Laboratory data

compound & method & unit-cell volume [Å³] \\
\hline
FeBe2 (C14, P63/mmc, 12 atoms per cell) & experiment & 105.5 \\
Li2U4W4O25 (C2/c, 140 atoms per cell, diffraction) & experiment & 1949 \\
Ni3Al (Pm-3m, 4 atoms per cell) & experiment & 45.12 \\
Ta2B (C16, I4/mcm, Z = 4) & experiment & 163.3 \\
Nb3ICl6 (Pa-3, Z = 8, diffraction) & experiment & 1990 \\
TaCo2B3 (Pnma, Z = 4, X-ray diffraction) & experiment & 215.7 \\
Tl10Hg3Cl16 (I4/m, 58 atoms per cell, diffraction) & experiment & 1710 \\
Cs2AgBiBr6 (double perovskite, Fm-3m, Z = 4) & experiment & 1432 \\
Nd10Se14O (I41/acd, 200 atoms per cell, 293 K, diffraction) & experiment & 5019 \\
Sr2CrOsO6 (R-3, hexagonal axes, 30 atoms per cell, 5 K, time-of-flight neutron powder diffraction) & experiment & 354.7 \\
H7C2NClF (Pbca, Z = 8, 150 K, diffraction) & experiment & 965.5 \\
Na4I2O (I4/mmm, Z = 2, diffraction) & experiment & 345.4 \\
Li2BaGe (Pmmn, Z = 2, 295 K, X-ray diffraction) & experiment & 201.1 \\
Zr4Co2N (Fd-3m, Z = 16, powder, X-ray diffraction) & experiment & 1798 \\
BaSb2 (P21/m, 18 atoms per cell, 293 K, diffraction) & experiment & 625.1 \\
Hg2Ni2F6O (pyrochlore, Fd-3m, Z = 8) & experiment & 1101 \\
HfIr3 (Pm-3m, 4 atoms per cell, diffraction) & experiment & 60.93 \\
TiC (NaCl (B1) type, Fm-3m, Z = 4, stoichiometric composition) & experiment & 81.13 \\
ScBO3 (G0_1 type, R-3c, hexagonal axes, Z = 6) & experiment & 300.2 \\
NiH4C6Br2N2 (Pmc21, 30 atoms per cell, 298 K, diffraction) & experiment & 426.7 \\
LiTaF6 (R-3, hexagonal axes, Z = 3, 299 K, synchrotron powder XRD) & experiment & 333.8 \\
NaMn2O4 (Pnma, 28 atoms per cell, 1.5 K, neutron powder diffraction) & experiment & 281.9 \\
CsB3O2NH2 (P-421m, Z = 8, diffraction) & experiment & 1116 \\
Sm2TeO2 (I4/mmm, 10 atoms per cell, diffraction) & experiment & 202.3 \\
SmRh4B4 (CeCo4B4 type, P42/nmc, Z = 2) & experiment & 209.7 \\
K3AsSe3 (P213, 28 atoms per cell, single crystal, single-crystal X-ray diffraction) & experiment & 915.5 \\
CrP2H15O14 (P-1, 64 atoms per cell, diffraction) & experiment & 570.4 \\
Ba2Na2B10H2O19 (C2, Z = 2, diffraction) & experiment & 714.2 \\
UFeO4 (Pbcn, 24 atoms per cell, diffraction) & experiment & 298.2 \\
Mg3Au (P63/mmc, 8 atoms per cell, diffraction) & experiment & 157.7 \\
Si (Fd-3m, 8 atoms per cell, boron content 1e14 cm-3) & experiment & 160.1 \\
Ce3InC (Pm-3m, 5 atoms per cell, diffraction) & experiment & 134.4 \\